DFT results

crystal; space group; system; method; remark; result; experiment
tetragonal Ca2InOSc; #123; -; DFT-r2SCAN; -; "interband ε2 (3 eV) 9.0; interband ε2 (5 eV) 5.4"; -
tetragonal Au3Sb2Zn; #139; -; DFT-r2SCAN; -; "absorption of a small sphere in water (400 to 700 nm) 9.8 μm²/μm³; absorption of a small sphere in water (700 to 1350 nm) 2.0 μm²/μm³"; -
triclinic InSe3; #1; -; r2SCAN+rVV10 shifted to the HSE06 gap; -; "refractive index at 589 nm (nearly perpendicular to the bc plane) 2.97; refractive index at 589 nm (at 38° from b) 3.34; refractive index at 589 nm (at 16° from c) 3.61"; -
cubic BiIO6Rb2; #225; using the K2BiIO6 cell parameters; DFT-HSE06; doubtful: two programs disagree under PBEsol; calculated band gap 2.39 eV; -
MgxZn1−xO (x = 0.375)/ZnO heterostructure on Mg0.375Zn0.625O(0001); -; -; HSE06 with spin–orbit coupling; -; "electron barrier from the first layer into the second -0.536 eV; calculated first layer's gap 3.341 eV; calculated second layer's gap 2.472 eV"; -
orthorhombic Cr2IrMnN; #25; -; DFT-r2SCAN; -; largest spin moment within a sphere 3.00 μB; -
Al5As4Sb; R3m; on the lattice of Ga5As4Sb; DFT-PBEsol; -; lowest optical phonon at the zone centre (negative if imaginary) 42.02 cm⁻¹; -
monoclinic AlGa2InSb4; #12; -; DFT-HSE06; without LO-TO splitting; highest zone-center phonon frequency 224 cm⁻¹; -
tetragonal In2RhZr; #139; -; DFT-r2SCAN; -; calculated band gap 0.00 eV; -
monoclinic IrLa4STe2; #10; -; r2SCAN+rVV10; -; "electrons per atom (filled shells, La 5d) 2.1; band centre from the Fermi level (filled shells, La 5d) -2.79 eV; electrons per atom (filled shells, La 4f) 0.2; band centre from the Fermi level (filled shells, La 4f) -2.38 eV; electrons per atom (filled shells, Ir 5d) 8.0; band centre from the Fermi level (filled shells, Ir 5d) -2.60 eV"; -
monoclinic C10H4Br4N2; #9; -; r2SCAN+D3(BJ)-ATM; -; volume 15.4 Å³ per atom; volume = 15.21 Å³/atom (110 K, diffraction)
triclinic Rb2CuCr4O14·2H2O; #2; -; r2SCAN+U; -; mean spins with what they induce (Cu) 1 μB; -
triclinic C2INO; #2; using the C2BrNO cell parameters; DFT (LDA); -; lowest optical phonon at the zone centre (negative if imaginary) 39.11 cm⁻¹; -
orthorhombic B2FeTa2; #65; -; DFT-r2SCAN; -; formation energy -0.67 eV per atom; -
monoclinic Br4I2NbO2Ta; #8; +1.6% axial strain in the [001] direction; rVV10; -; lowest optical phonon at the zone centre (negative if imaginary) -88.03 cm⁻¹; -
orthorhombic BaRu3Sn6; #63; -; DFT-r2SCAN; -; "electrons per atom (filled shells, Sn 5p) 2.6; band centre from the Fermi level (filled shells, Sn 5p) -2.96 eV"; -